DFT results

With r²SCAN+rVV10, we obtain for LiAg2AuTe2 (space group I4122) a mass density of 8.09 g/cm3 and an E_coh per atom of 3.13 eV/atom. Calculations on NbSiCl8 (space group C2/m) with r²SCAN+rVV10 yield a ΔEf of -1.5 eV/atom. Calculations on TaNbTiN3 (space group Amm2) with r2SCAN yield a density of electronic states g(E) within roughly 0.2 eV on either side of the Fermi level of 0.485 states/eV per atom. Calculations on rock-salt ScP (space group Fm-3m) with r2SCAN yield an average volume per atom of 19 Å³ per atom. Experimentally, it has a volume of 18.74 Å³/atom (diffraction). Calculations on Sr2TiSnO6 (space group I4/m) with PET-MAD-S 1.6 (machine-learned potential) yield an average volume per atom of 13 Å³ per atom. With r²SCAN+rVV10, we obtain for HfTaSi3Cl (space group Cmcm) a ΔEf of -0.6 eV/atom. Calculations on K2TiH6 (space group P-62m) with r²SCAN+rVV10 yield a bulk modulus B of 43 GPa, a shear modulus of elasticity of 29 GPa and a modulus of elasticity of 71 GPa. With PBE, we obtain for Ba2Eu2Hf3O10 (space group I4/mmm) a mass density of 8.25 g/cm3, a signed distance to the hull of all other phases (positive above) of 24 meV atom⁻¹ and an E_coh per atom of 6.65 eV/atom. Calculations on Li2BaCaH6 (space group Fm-3m) with LDA yield a ΔEf of -0.7 eV/atom. With PBEsol, we obtain for Ca5CdSn3 (space group R-3m) a mass density of 4.17 g/cm3 and a N(EF) of 0.41 per eV per atom. With PBE+D3, we obtain for a two-dimensional structure of Sb2S3 (space group R-3m) (3L) a cleavage energy Ecl of 0.4 J/m². With PBEsol, we obtain for Au2GaAl3 (space group P-4m2) a ΔEf of -0.4 eV/atom. Calculations on LaRhGe (space group Pnma) with r2SCAN yield a mass density of 8.52 g/cm3, a signed distance to the hull of all other phases (positive above) of 30 meV atom⁻¹, an E_coh per atom of 5.37 eV/atom and a N(EF) of 0.305 per eV per atom. With PBEsol, we obtain for CdZn3Se2Te2 (space group Pm) (at 0.5 gigapascals) a theoretical energy band gap of 0.6 eV. Calculations on Ti2Fe4SnSb (space group R-3m) with r2SCAN yield an average volume per atom of 14 Å³ per atom. Calculations on AcTaO4 (space group Cmc21) (temperature: 300) with Boltzmann equation in PET-MAD, on a structure that the potential relaxed and DFT didn't yield a coherence fraction κC/κL at 300 K (MLIP, BTE) of 18 %, a fraction of the scattering of heat-carrying phonons arising from four-phonon (4ph) processes at 300 K in a Boltzmann transport calculation with a machine learning interatomic potential (MLIP) of 9 % and a MFP below which phonons contribute 50% of κ_lat at 300 K (ML potential, BTE) of 4.7 nm. Calculations on Cd2TeS (space group P-4m2) with PBE0@PBE yield a theoretical energy band gap of 2.0 eV. With r2SCAN, we obtain for CaMg2N2 (space group P-3m1) an average volume per atom of 13 Å³ per atom. With PBE, we obtain for HfN (space group Fm-3m) (using the NbN cell parameters) (remark: doubtful) an average Fermi velocity of 11.44 10⁵ m/s. With r²SCAN+rVV10, we obtain for CsCl4 (space group I41/amd) a mass density of 2.92 g/cm3, an E_coh per atom of 2.07 eV/atom and a N(EF) of 0.343 per eV per atom. With r2SCAN, we obtain for cubic K3Bi (space group Fm-3m) (using the K3Sb cell parameters) a mean nearest-neighbour distance of 3.663 Å and an average of the 8 shortest interatomic distances from the Bi site of 3.663 Å. Calculations on VSO4 (space group Cmcm) with r2SCAN yield a maximum local magnetic moment of 2.24 μB, a saturation magnetization of 0.00 T and an energy gain of the FM state over the most stable alternative spin configuration of -46.4 meV per magnetic atom. Calculations on B2 PdCu (space group Pm-3m) with r2SCAN yield a resistivity ρ at 300 K of 4 micro-ohm cm. When it is measured, the resistivity is 5.48 μΩ cm (polycrystal, 295 K, resistometry). Calculations on a two-dimensional structure of GeSe (two monolayers in the same orientation, germanium above selenium) with rev-vdW-DF2 yield a binding energy per unit area between the two layers of 0.153 J/m². With r2SCAN, we obtain for InB3N4 (space group P-43m) (+0.75% biaxial strain parallel to (001)) an average volume per atom of 8 Å³ per atom. With r²SCAN+rVV10, we obtain for NaZnP (space group P63/mmc) an average volume per atom of 20 Å³ per atom. With a constant relaxation time in r²SCAN with spin-orbit coupling, we obtain for SnS2 (space group P63/mmc) (temperature: 600, doping: 20) a S (n-type, 10²⁰ cm⁻³, 600 K, constant τ) of -222 uV/K and a thermopower at 600 K for hole doping of 10²⁰ cm⁻³ within the constant scattering time approximation of 423 uV/K. With HSE06, we obtain for Cs2ZnS2 (space group Ibam) a theoretical smallest direct band-gap energy Eg,dir of 3.91 eV. Calculations on SnGeN2 (space group Ima2) (-1.5% biaxial strain in the (010) plane) with PBE yield a harmonic average of the effective mass of holes over crystal directions of 0.610 m₀, a strain energy Es of 4.912 meV atom⁻¹ and an average of the two in-plane principal stresses (tension taken as positive) of -3.596 GPa. With HSEsol, we obtain for the (100) face of HfNF (space group Pmn21) (6.6 Å slab) a theoretical direct band gap of 3.231 eV. Calculations on a slab model of the (110) surface of InAs (thickness of about 11 Å, with substitution of the outermost As by Sb) with HSE06@PBE yield a theoretical energy band gap of 0.8 eV. Calculations on Y2MgNiCd (space group Cmcm) with r2SCAN yield a maximum local magnetic moment of 0.36 μB, a saturation magnetization of 0.00 T, an absolute value of the spin polarization at EF of 0.0 % and an energy gain of the FM state over the most stable alternative spin configuration of -5 meV per magnetic atom.